First-principles data

[r2SCAN meta-GGA] Ca3Th2UN6 (calcium thorium uranium nitride) (space group C2/m, #12): energy above hull = 37 meV/atom, cohesive energy = 5.95 eV/atom, states at Fermi level = 0.33 per eV per atom, unenhanced Sommerfeld coefficient = 9.4 mJ/(mol K²), density = 7.79 g/cm³, formation energy with spin-orbit coupling = -1.605 eV/atom
[r2SCAN meta-GGA] Cs3Au3Tl (space group C2/m): energy above hull = 30 meV/atom, cohesive energy = 2.36 eV/atom, states at Fermi level = 0.27 per eV per atom, unenhanced Sommerfeld coefficient = 4.48 mJ/(mol K²), density = 7.55 g/cm³, formation energy with spin-orbit coupling = -0.277 eV/atom
[r2SCAN, quasi-harmonic to first order, at constant pressure, with the electrons' part, if any] post-perovskite calcium metastannate (CaSnO3): heat capacity at constant pressure at 300 K by r2SCAN = 99.5 J/(mol K)
[PBEsol+DMFT] WCr2O8 (tungsten chromium oxide) (space group P-3m1, #164): electronic heat capacity coefficient γ = 10.99 mJ/(mol K²)
[PBEsol+DMFT] NiCo5Ge3 (nickel cobalt germanide) (space group P63/mcm, #193): electronic heat capacity coefficient γ = 46.098 mJ/(mol K²)
[PBEsol+DMFT] ZrNiGe (space group Pnma), +2% uniaxial strain along [100]: electronic heat capacity coefficient γ = 1.758 mJ/(mol K²)
[r2SCAN+rVV10] Mn2CrSe6 (manganese chromium selenide) (space group C2/m, #12): vibrational entropy (50 K) = 32.4 J/(mol K), vibrational entropy (100 K) = 103.5 J/(mol K), vibrational entropy (200 K) = 223.2 J/(mol K), vibrational entropy (298 K) = 305.1 J/(mol K), vibrational entropy (600 K) = 457.2 J/(mol K), vibrational entropy (1000 K) = 570.6 J/(mol K)
[r2SCAN meta-GGA] Mg2Pt2Zn3 intermetallic (space group C2/m, #12): energy above hull = 37 meV/atom, cohesive energy = 3.31 eV/atom, states at Fermi level = 0.34 per eV per atom, unenhanced Sommerfeld coefficient = 5.67 mJ/(mol K²), density = 9.14 g/cm³, formation energy with spin-orbit coupling = -0.549 eV/atom
[r2SCAN meta-GGA] Y2Mn3RuSi4 (yttrium manganese ruthenium silicide) (space group P-4m2, #115): energy above hull = 0.0 meV/atom, cohesive energy = 5.03 eV/atom, states at Fermi level = 0.32 per eV per atom, unenhanced Sommerfeld coefficient = 7.6 mJ/(mol K²), density = 5.58 g/cm³
[r2SCAN meta-GGA] MgNiIn3 intermetallic (space group P21/m, #11): energy above hull = 69 meV/atom, cohesive energy = 2.82 eV/atom, states at Fermi level = 0.34 per eV per atom, unenhanced Sommerfeld coefficient = 4.05 mJ/(mol K²), density = 6.82 g/cm³
[r2SCAN meta-GGA] Ni7As2Te (space group I4/mmm, #139): energy above hull = 87 meV/atom, cohesive energy = 4.16 eV/atom, states at Fermi level = 0.65 per eV per atom, unenhanced Sommerfeld coefficient = 15.2 mJ/(mol K²), density = 8.76 g/cm³, formation energy with spin-orbit coupling = -0.103 eV/atom
[r2SCAN meta-GGA] Zr3Cu4Si4 (space group Immm): energy above hull = 0.0 meV/atom, cohesive energy = 5.29 eV/atom, states at Fermi level = 0.44 per eV per atom, unenhanced Sommerfeld coefficient = 11.3 mJ/(mol K²), density = 6.51 g/cm³
[PBEsol+DMFT] Ti2ZnAl3 intermetallic (space group P63/mmc, #194), (10-10) surface, 8.9 Å thick layer: electronic heat capacity coefficient γ = 20.178 mJ/(mol K²)
[r2SCAN meta-GGA] YbNi2Ge2 (ytterbium nickel germanide) (space group I4/mmm, #139): energy above hull = 0.0 meV/atom, cohesive energy = 4.45 eV/atom, states at Fermi level = 0.87 per eV per atom, unenhanced Sommerfeld coefficient = 10.25 mJ/(mol K²), density = 9.10 g/cm³, formation energy with spin-orbit coupling = -0.638 eV/atom; vs experiment: Sommerfeld coefficient = 136 mJ/(mol K²)
[PBEsol+DMFT] Mg3Sc4Rh intermetallic (space group P4/mmm, #123): electronic heat capacity coefficient γ = 16.656 mJ/(mol K²)
[r2SCAN+rVV10] diantimony trisulfide (Sb2S3) (space group P21/c, #14): isochoric heat capacity (50 K) = 42.0 J/(mol K), isochoric heat capacity (100 K) = 76.0 J/(mol K), isochoric heat capacity (200 K) = 106.0 J/(mol K), isochoric heat capacity (298 K) = 115.5 J/(mol K), isochoric heat capacity (600 K) = 122.0 J/(mol K), isochoric heat capacity (1000 K) = 124.0 J/(mol K); vs experiment: Sb2S3 (Pnma): heat capacity = 119.8 J/(mol K)